Calculated properties

crystal & symmetry & functional & calculated band gap [eV] & experiment \\
\hline
CuBS2 & I-42d & HISS & 3.23 & band gap 3.61 eV (powder, UV-Vis diffuse reflectance) \\